r2SCAN+rVV10 gives the (101) surface of GeVTe3 (P-1) (ending in Te over Ge) a site-projected magnetic moment of the outermost V atoms of 1.65 μ_B. r2SCAN predicts that Zr5AuZn4 (P4/mmm) has a G-modulus of 42.0 GPa, a Young's modulus of 113 GPa, a Poisson ratio of 0.34, a crystal density of 8.14 g/cc, a K of 119 GPa and a universal anisotropy index A^U of 1.7. r2SCAN gives CsY$_{2}$TlSe$_{4}$ (P$\bar{6}$m2, no. 187) (-1% [0001] uniaxial strain) an energy relative to the unstrained structure of 0.614 meV atom⁻¹ and a uniaxial stress (tension positive) of -0.635 GPa. r2SCAN predicts that Cu$_{2}$Au$_{2}$Bi (P4/mbm, no. 127) has a density of states at the Fermi level with spin-orbit coupling of 0.26 per eV per atom. r2SCAN+U predicts that K2NiF4-type SrLaCoO$_{4}$ (I4mm, no. 107) has an E$_{form}$ of -2.72 eV per atom. r2SCAN predicts that SrMgPt$_{2}$Al (I$\bar{4}$m2, no. 119) has a reflectance at 450 nm of 45 %, a reflectance at 550 nm of 59 %, a reflectance at 633 nm of 60 % and a reflectance at 650 nm of 60 %. r2SCAN+D4 predicts that MAX-phase Ti$_{2}$GaN has a c$_{33}$ of 310 GPa, a c$_{44}$ of 134 GPa and a c$_{66}$ of 125 GPa. PET-OMat-S (machine-learned potential) predicts that ordered Mg$_{0.5}$Zn$_{0.25}$Cd$_{0.25}$Te$_{0.25}$Se$_{0.75}$ (Cm, no. 8) has a θ$_{D}$^el of 210.6 K. r2SCAN+rVV10 with HSE06 band edges predicts that an antimony-for-selenium substitution in BaAsSe$_{3}$ (P2$_{1}$/c, no. 14) (site 4e, (x, y, z) = (0.36, 0.5, 0.27), μ limit with the lowest defect E$_{form}$) (remark: further charges may be stable) has a defect formation energy E^f for a mid-gap Fermi level of 2.20 eV. r2SCAN+U+rVV10 gives Rb$_{3}$TlMn$_{2}$Br$_{9}$ (P$\bar{3}$m1, no. 164) a volume per atom of 32.5 Å3/atom. r2SCAN with HSE06 band edges predicts that a zirconium-for-yttrium substitution in YSi$_{3}$N$_{5}$ (P2$_{1}$2$_{1}$2$_{1}$, no. 19) (at the chemical potential limit most favorable to the defect) has a defect formation energy E^f for a mid-gap Fermi level of 1.55 eV. r2SCAN gives In4AsPSb2 (Cm) a crystal density of 5.429 g/cc, a mean NN distance of 2.652 Å, a unit-cell edge length a of 14.70 Å, a unit-cell edge length b of 4.442 Å, a cell length c of 7.697 Å and a conventional unit-cell parameter β of 100.1 degrees. r2SCAN predicts that NbFeB4 (Pbam) has a zz component of the Nb electric-field-gradient tensor in its principal axis system of -2.05 ×10²¹ V/m², an EFG asymmetry parameter η at the Nb site of 0.82, an absolute value of eQV_zz/h at the niobium nucleus of 15.9 MHz, a highest nuclear quadrupole resonance frequency of niobium of 2.50 MHz, a zz component of the Fe electric-field-gradient tensor in its principal axis system of -0.77 ×10²¹ V/m² and an EFG asymmetry parameter η at the Fe site of 0.40. r2SCAN gives TaNb$_{2}$Cr$_{2}$N$_{5}$ (Imm2, no. 44) a calculated energy band gap of 0.00 eV. HSE06 gives red zinc diphosphide a calculated energy band gap of 2.16 eV. Measurements on it find a band gap of 2.22 eV (roughly, an indirect gap, at 4.2 K, by optical absorption, on a single crystal). r2SCAN+rVV10 predicts that K$_{2}$AuP (Cmcm, no. 63) (at T = 300 K) has a phonon thermal conductivity of 1.4 W/m-K, a κ$_{L}$ (isotopically pure) of 1.4 W/m-K, a lattice thermal conductivity of a polycrystal with 100 nm grains of 1.1 W/m-K, a lattice thermal diffusivity α$_{L}$ of 0.97 mm²/s, a volumetric heat capacity at constant volume of 1.46 MJ/(m³ K) and a heat-capacity-weighted anharmonic linewidth (% of frequency) of 3.6. r2SCAN predicts that HoBi(AsO$_{4}$)$_{2}$ (I$\bar{4}$m2, no. 119) (remark: 4f levels left out) has an energy above the hull (EAH) of 16 meV atom⁻¹, a crystal density of 6.66 g/cc and an E$_{form}$ (SOC) of -1.982 eV per atom. r2SCAN gives Sr2Au3Bi (Fmmm) a resistivity × MFP, worst axis of 599 ×10⁻¹⁶ Ω m². r2SCAN gives SrCoGa6 (P4/mmm) a 400–700 nm absorption cross section per volume of a sphere in water in the small-particle limit of 13 μm²/μm³ and a 700–1350 nm absorption cross section per volume of a sphere in water in the small-particle limit of 6.0 μm²/μm³. r2SCAN with spin–orbit coupling predicts that digallium tritelluride (Imm2, no. 44) (remark: The undoped crystal's own electrons and holes change the coefficient by 10 μV/K or more up to 10¹⁸ per cm³ at 600 K and up to 10¹⁹ at 900 K, and the second set's often at heavier doping and lower temperature too. Those values, of which some even have their sign reversed, hang on the gap, and on giving electrons and holes the same relaxation time. r2SCAN usually makes a gap too narrow. HSE06 gives these bands a gap of 0.92 eV) has an intrinsic σ/τ along c at 300 K of 0.00010 ×10¹⁸ per Ω m s, an intrinsic σ/τ along c at 600 K of 0.055 ×10¹⁸ per Ω m s and an intrinsic σ/τ along c at 900 K of 0.55 ×10¹⁸ per Ω m s. r2SCAN+U predicts that Na$_{2}$U$_{2}$O$_{5}$F$_{2}$ (I4/mmm, no. 139) has a NN U–O separation of 2.09 Å and a NN Na–F separation of 2.18 Å. r2SCAN predicts that MgNiAu$_{2}$ (I$\bar{4}$m2, no. 119) has a volume per atom of 15.4 Å3/atom. r2SCAN with hybrid band edges predicts that amorphous Ta0.8Al0.2O2.3 on SiGe3 (remark: a learned potential made the glass; this method failed its lab check) has an electron barrier height of 1.413 eV and a hole barrier height of 3.435 eV. r2SCAN gives Sc4MgIr2Ga (R-3m) a free-carrier plasma frequency of 2.97 eV, a Fermi-surface rms average of v$_{F}$ of 3.43 ×10⁵ m/s, a ρ$_{0}$ × λ of 20.4 ×10⁻¹⁶ Ω m², a smallest intraband plasma frequency of 2.49 eV, an ω$_{p}$,max of 3.19 eV and a figure of merit ρλ along the optimal transport axis of 18.3 ×10⁻¹⁶ Ω m².